Calculated properties

DFT-r2SCAN predicts that T′-Pr2CuO4 (I4/mmm) has a highest phonon frequency ω_max of 588 cm⁻¹, a highest LO phonon frequency at Γ of 553 cm⁻¹, an arithmetic mean of the phonon frequencies of 285 cm⁻¹, a Θ_D from the first moment of the phonon DOS of 547 K, a widest gap in the phonon density of states of 0 cm⁻¹ and a zero-point energy of 53.0 meV/atom. Experiment gives it a Debye temperature of 361 K (single crystal, calorimetric, small-mass calorimetry).
DFT-r2SCAN predicts that La4N2Se2S (C2/m) has a highest phonon frequency ω_max of 597 cm⁻¹, a highest LO phonon frequency at Γ of 597 cm⁻¹, an arithmetic mean of the phonon frequencies of 194 cm⁻¹, a Θ_D from the first moment of the phonon DOS of 371 K, a widest gap in the phonon density of states of 33 cm⁻¹ and a zero-point energy of 36.0 meV/atom.